First-principles data

| Compound | Space group | System | Theory | Result | measured |
|---|---|---|---|---|---|
| face-centered cubic zirconium | - | - | SCAN | mean atomic volume 23.1 A^3/atom | Zr (Im-3m): volume 23.72 Å³/atom (diffraction) |
| 3C-silicon carbide | F-43m, no. 216 | uniaxial strain ∥ [110]: -2.4%, transverse dimensions constant | GFN1-xTB (tight binding) | reciprocal of the direction-averaged inverse hole effective mass 0.748 m_e; energy relative to the unstrained structure 8.645 meV per atom; σ (uniaxial, tension positive) -10.41 GPa | unstrained SiC (3C, F-43m): hole mass 0.45 m_e |
| ZnAl2O4 spinel | Fd-3m | - | PET-OMat-S+D3(BJ) (machine-learned potential) | average lattice thermal conductivity at 300 K 26.27 W/m·K; orientation-averaged phonon thermal conductivity at 300 K for isotopically pure material 27.07 W/m·K | thermal conductivity 27.3 W/(m K) (ceramic, 97.0% dense, xenon flash) |
| Ga2BAs2Sb | I-4m2 | - | PET-OMAD-S (machine-learned potential) | formation energy 0.06 eV per atom | - |
| Ga3Al2P3S3 | Pmm2, no. 25 | - | DD-r2SCANH with spin-orbit coupling | theoretical band gap 3.01 eV | - |
| ZrMoTc2 | Fm-3m | - | DFT-PBEsol | formation energy -0.21 eV per atom | - |
| Na3Ni5O10Br2 | Cm | - | r2SCAN+rVV10 | largest atom-resolved magnetic moment 0.79 Bohr magnetons; saturation magnetisation μ_0M_s 0.00 T; energy advantage of parallel spin alignment over the best alternative arrangement -2 meV per magnetic atom | - |
| Na2MnB2O5 | Aea2 | - | DFT-PBE | formation energy -2.04 eV per atom | - |